We ran r2SCAN meta-GGA on Ba3YMg4 (#123) and found that its states at the Fermi level is 0.70 per eV per atom. When CaEu2(BO3)2 (C2/m) is calculated with HSE06 hybrid DFT, the calculated least direct gap is 2.15 eV. We ran MACE-MPA-0 (machine-learned potential) on BeZn3SeTe3 (#38) and found that its shear modulus (Hill average) is 25.05 GPa, its Young's modulus (Hill average) is 64.93 GPa, its Poisson's ratio (Hill average) is 0.296, its longitudinal speed of sound in a polycrystal is 4.065 km/s, its transverse speed of sound in a polycrystal is 2.187 km/s and its elastic Debye temperature is 244.0 K. We ran PET-OMAD-S (machine-learned potential) on TaNbCo4Al6 (#139) (+1% biaxial strain in the (100) plane, other dimensions held) and found that its lowest optical phonon at the zone centre (negative if imaginary) is 113.7 cm⁻¹. We ran r2SCAN meta-GGA on Sc2MgRh2 (P4/mbm) and found that its width of hyperbolic range is 0.00 eV and its mean interband ε2 from 800 to 2500 nm is 45. When RbAgH2I4 (#23) is calculated with r2SCAN meta-GGA (remark: doubtful), the hole mass (harmonic mean over directions) is 1.086 m_e. When a sheet of Sn2SSe3 (P-1) (2 layers) is calculated with PET-OMat-S+D3(BJ) (machine-learned potential), the cleavage energy is 0.38 J/m². We ran r2SCAN meta-GGA on KLu(SO4)2 (#148) and found that its quadrupole coupling size (Lu) is 360 MHz, its highest NQR line (Lu) is 77.2 MHz, its field gradient Vzz (S) is -3.29 ×10²¹ V/m², its field gradient's asymmetry (S) is 0.00, its quadrupole coupling size (S) is 5.53 MHz and its highest NQR line (S) is 2.76 MHz. We ran HSE06 hybrid DFT on V3B4 (#71) and found that its lowest optical phonon at the zone centre (negative if imaginary) is 240.6 cm⁻¹. We ran r2SCAN meta-GGA on neutral indium on the titanium site in Hf2TiInN (#123) (30-atom cell) (remark: doubtful) and found that its net spin moment of the cell is 0.344 μB and its largest spin moment on one atom is 0.026 μB. We ran MACE-MPA-0 (machine-learned potential) on MnB4 (#58) and found that its volume is 7.2 Å³ per atom. In experiments on MnB4 (C2/m), the volume is 7.33 Å³/atom (diffraction). We ran rVV10 on COTe (R3m) and found that its hole mass (harmonic mean over directions) is 1.407 m_e.